Computed values

CaNbO3 in R3c, no. 161 by r²SCAN → unscreened Drude ħω_p 4.11 eV, smallest principal Drude plasma energy ħω_p 4.06 eV, lowest bulk plasmon energy 2.07 eV, energy width of the transparent range above the plasmon 2.80 eV, LSPR quality factor −ε′/ε″ (λ = 633 nm) 0.66, total solar absorptance of an opaque surface 50 %
Pnma Sr3SiO(100)/R-3c GaF3(10-14) heterojunction by r2SCAN+rVV10 with HSE06 band edges → ΔE_v (Sr3SiO relative to GaF3) 7.82 eV, ΔE_c (Sr3SiO relative to GaF3) 0.746 eV
CsCl-type ScCo by r²SCAN → mean force-constant self-term for Sc 135 N/m, mean force-constant self-term for Co 102 N/m
amorphous La88Ti12 oxide by r2SCAN+rVV10 (remark: a learned potential made the glass; this method failed its lab check; its conductivities tend to be low) → thermal conductivity at 600 K from Allen-Feldman theory 0.830 W/(m·K)
ZrTi3Mo6Cr2 in R3m by BEEF-vdW → atomic volume 16.5 Å3/atom
Ca2HfTiAs4 in P2/m by r²SCAN → C46 20.9 GPa
Hf3MoMn8 in P1, no. 1 by r²SCAN → C11 209 GPa, C12 23.4 GPa, C13 37.4 GPa, C22 209 GPa, C23 26.3 GPa, C33 226 GPa
Ba2GdO4 in I4/mmm, no. 139, 155Gd Mössbauer spectroscopy by r²SCAN → isomer shift δ at the Gd site referred to a source embedded in SmPd3 0.07 mm/s, Gd quadrupole coupling constant 3.20 mm/s, principal component of the electric field gradient at the gadolinium site 7.28 ×10²¹ V/m², gadolinium electric field gradient (EFG) asymmetry parameter 0.00
BiInTe2 in R3m, no. 160 by r2SCAN+rVV10 → root-mean-square displacement of Bi along one axis at 0 K 0.039 Å, root-mean-square displacement of In along one axis at 0 K 0.053 Å, root-mean-square displacement of Te along one axis at 0 K 0.042 Å
platinum(IV) sulfide in P63mc, no. 186 by r2SCAN+rVV10 → lattice vibrational free energy at 50 K 47 meV/atom, lattice vibrational free energy at 100 K 45 meV/atom, lattice vibrational free energy at 200 K 33 meV/atom, lattice vibrational free energy at 298 K 12 meV/atom, lattice vibrational free energy at 600 K -93 meV/atom, lattice vibrational free energy at 1000 K -289 meV/atom
Li2GeO3 in Cmc21, Ge on Li's site, in the growth that favours it most by r2SCAN with HSE06 band edges (remark: further charges may be stable) → charge-state +3 formation energy (E_F at the VB maximum) -6.28 eV, charge-state +2 formation energy (E_F at the VB maximum) -3.69 eV, charge-state +1 formation energy (E_F at the VB maximum) -1.51 eV
ScGaO3 in C2/c, (100) surface, ending in Ga over O, from the bulk band edges by r²SCAN → surface electron affinity 3.75 eV
orthorhombic holmium cobaltite by PBE+D3 → heat of formation -2.39 eV atom⁻¹
Fr2MoAgI6 in Fm-3m by EV93 → maximum local spin moment 2.546 μ_B
Y2InP in R-3m, no. 166 by r2SCAN+rVV10 → shear modulus 37.8 GPa, modulus of elasticity in tension 95.2 GPa, negative ratio of transverse to axial strain 0.26, volumetric mass density 5.17 g/cm³, bulk modulus of elasticity 66.4 GPa, universal elastic anisotropy index 1.8
delafossite copper gallium oxide by r²SCAN → bulk modulus B_0 175 GPa [measured: bulk modulus = 202 GPa (delafossite, powder)]
sodium hydrogen cyanamide in Pbcm, no. 57 by r2SCAN shifted to the HSE06 gap → refractive index n (λ → ∞) 1.66, optical dielectric constant 2.75, index of refraction at 589 nm 1.68, birefringence Δn at long wavelengths 0.470, birefringence Δn at 589 nm 0.500, Abbe's number 41
TaTl3Po4 in I-43m by r2SCAN shifted to the HSE06 gap+SOC → direct optical absorption coefficient α at λ = 589 nm 41 per μm, η_max of an ideal 0.5 μm thick solar cell (direct transitions only) 26.5 %
PbFePuO6 in P-31c, no. 163 by r2SCAN+U → shortest Pu–O distance 2.00 Å, shortest Fe–O distance 2.03 Å, shortest Pb–O distance 2.53 Å
Tl2Cu3RuF12 in C2/m, no. 12 by r²SCAN → hole effective mass at 6° from the normal to the ab plane 14 m_0, hole mass 6° off the a-axis 34 m_0, hole effective mass along the b axis 46 m_0
Ge3PbC4 in Pm by PET-OMAD-S (machine-learned potential) → min. optical phonon freq. at Γ (imag. as negative) 26.62 cm-1
RhCo2Pt in P4/mmm, no. 123, neutral Pt vacancy defect, 32-atom cell by r2SCAN+rVV10 → N(E) within ~0.4 eV of E_F 0.835 states/eV per atom, degree of spin polarisation around E_F -54.92 %, net magnetic moment of the simulation cell (spin only) 43.82 μ_B, maximum local spin moment 2.231 μ_B
Y3Fe4CmO12 in Pm, no. 6 by r2SCAN+U → electron mass parallel to the c-axis 2.8 m_0, m_e* along a 8.3 m_0, electron effective mass along [010] 11 m_0
Ba3PI2 in C2/m, no. 12 by HSE → theoretical band gap including spin-orbit coupling 0.00 eV